First-principles data

r2SCAN+rVV10 gives Ca5Sn2As6 (Pbam) an occupied As 4p band centre relative to the VBM of -2.17 eV. r2SCAN meta-GGA predicts that CuRh2Zn3 (Cmmm) has a hyperbolic window width of 0.00 eV and an average interband ε₂ between 800 and 2500 nm of 30. HSE06 hybrid DFT gives Cl6HfZn (P-31c) a calculated direct band gap of 5.14 eV, a calculated band gap including spin-orbit coupling of 5.09 eV and a calculated lowest direct energy gap with spin–orbit effects of 5.09 eV. Measurements on NaAl(CO3)(OH)2 (Imma) find a volume of 9.84 Å³/atom (diffraction). r2SCAN meta-GGA predicts that dihydroxyaluminum sodium carbonate (Imma) has a volume per atom of 9.7 Å³/atom. r2SCAN meta-GGA gives MgFePd4Ga2 (P4/mmm) a n(Fe 3d) per atom summed over filled states of 6.5, a centre of gravity of the occupied Fe 3d states with respect to the Fermi energy of -3.51 eV, a n(Pd 4d) per atom summed over filled states of 9.4, a centre of gravity of the occupied Pd 4d states with respect to the Fermi energy of -3.58 eV, a n(Ga 4s) per atom summed over filled states of 1.2 and a centre of gravity of the occupied Ga 4s states with respect to the Fermi energy of -7.27 eV. r2SCAN with HSE06 band edges gives Eu on Sr's site in Sr2Sc2(B2O5)(BO3)2 (P-1) (in the growth that favours it most) a formation energy at the VBM for charge state +1 of -2.88 eV and a formation energy at the VBM for charge state 0 of 0.01 eV. r2SCAN+U predicts that Cu3O4Ti (P2/m) has an average electron effective mass of 3.10 m₀. r2SCAN meta-GGA gives CuOSbSe (Aem2) a calculated lowest direct energy gap with spin–orbit effects of 0.87 eV.